Simulation summary

Within DFT-PBEsol, WFePt2 (P4/mmm) is found to have a V/N of 14.3 A^3/atom. Within DFT-PBEsol, WAl2 (I4/mmm) is found to have a V/N of 15.1 A^3/atom. Within DFT-PBEsol, ZrNbRu2 (P4/mmm) is found to have a V/N of 16.2 A^3/atom. Within DFT (r2SCAN), LaAu2InO4 (P-3c1) is found to have a V/N of 16.3 A^3/atom. Within DFT (r2SCAN), La6Zn23 (Fm-3m) is found to have a V/N of 18.9 A^3/atom. Within DFT (r2SCAN), Ra2La2MgTi3O12 (R-3m) is found to have a V/N of 12.7 A^3/atom. Within HSE06+D3, alpha-N (Pa-3) (started as Pa-3) (remark: doubtful: two programs disagree under rev-vdW-DF2) is found to have a V/N of 21.3 A^3/atom. Rb2CuVTe4 (Fddd) was studied in r2SCAN+rVV10, where its V/N equals 34.4 A^3/atom. C20H20AsF6O4S12 (P-1) (at 4 GPa) was studied in HSE06+D3(BJ), where its V/N equals 9.9 A^3/atom. Experimentally, C20H20AsF6O4S12 (P-1) at ambient pressure has a volume of 12.47 Å³/atom (293 K, diffraction). Within DFT (r2SCAN), ZrCrMn (Imma) is found to have a V/N of 16.5 A^3/atom. Within DFT (r2SCAN), KCuThS3 (Cmcm) is found to have a V/N of 25.1 A^3/atom. BaSrS2O8 (P-3m1) was studied in DFT-PBEsol, where its V/N equals 16.7 A^3/atom.